Experimental results

composition	cell volume V (measured) [Å³]
C8H6Cl2CuN2 (C2/m, 76 atoms per cell, 113 K, diffraction)	844.1
InHg (R-3m, hexagonal axes, 6 atoms per cell, diffraction)	145.5